crystal & space group & case & experiment & method & remark & volume [Å³/atom] \\
\hline
orthorhombic CsPbBr$_{3}$ & - & uniaxial [010] strain of -0.8% & unstrained CsPbBr3 (Pnma): volume 39.66 Å³/atom (293 K, diffraction) & PBEsol & - & 36.6 \\
ScPtAu$_{2}$ & I-4m2 & - & - & r2SCAN & - & 17.0 \\
TiPt5Sb & P4/mmm & - & - & r2SCAN & - & 17.0 \\
Cd$_{2}$O(OH)$_{2}$ & P-3m1 & - & - & r2SCAN+rVV10 & - & 10.9 \\
Mg4HfAg & P4/mmm & - & - & AM05+SOC & - & 20.4 \\
Pt5AlSn & P4/mmm & - & - & optB88-vdW & - & 17.5 \\
BaAl$_{2}$SnO$_{6}$ & P4/mmm & - & - & SevenNet-0 (machine-learned potential) & - & 11.2 \\
Co2Ir & P-6m2 & - & - & PBEsol & not the ground state & 11.9 \\
C$_{10}$H$_{2}$CuF$_{12}$O$_{4}$ & P-1 & P = 3 GPa & C10H2CuF12O4 (P-1) at ambient pressure: volume 12.02 Å³/atom (100 K, diffraction) & r2SCAN+D3(BJ) & - & 9.9 \\
hexagonal InGaO$_{3}$ & P6$_{3}$/mmc & - & volume 11.42 Å³/atom (diffraction) & r2SCAN & - & 11.5 \\
CaSn & I4/mmm & - & - & r2SCAN & - & 28.0 \\
PNO$_{5}$ & Cc & - & - & r2SCAN+rVV10 & - & 13.2 \\
Ge2Se3 & R-3m & - & - & vdW-DF3-opt2 & - & 22.1 \\
TlAg$_{2}$CaF$_{8}$ & P2/m & - & - & r2SCAN & - & 13.7 \\
Ta2NiAl3 & P63/mmc & - & - & SOGGA & - & 14.4 \\
UTl3 & Pm-3m & - & volume 25.76 Å³/atom (diffraction) & r2SCAN & - & 26.9 \\
Fe$_{4}$Pt$_{5}$ & I4/mmm & - & - & HISS & - & 14.7 \\
InGa2Al3As6 & P3m1 & +1.5% biaxial strain in the (0001) plane & - & PET-OMAD-S+D3(BJ) (machine-learned potential) & - & 23.5 \\
GeSi2As3 & C2/m & - & - & r2SCAN+rVV10 & - & 23.2 \\
ClO8P2U & C2/m & - & - & r2SCAN & - & 17.1 \\
LaFeNiSi$_{2}$ & I-4m2 & - & - & r2SCAN & - & 16.7 \\
ordered Cs$_{1.5}$K$_{0.5}$AgH$_{3}$ & P-3m1 & - & - & r2SCAN+rVV10 & - & 24.3 \\
GeSe$_{2}$ & I-42d & - & - & r2SCAN & - & 28.2 \\
L10 PdAg & P4/mmm & - & - & r2SCAN & - & 16.0 \\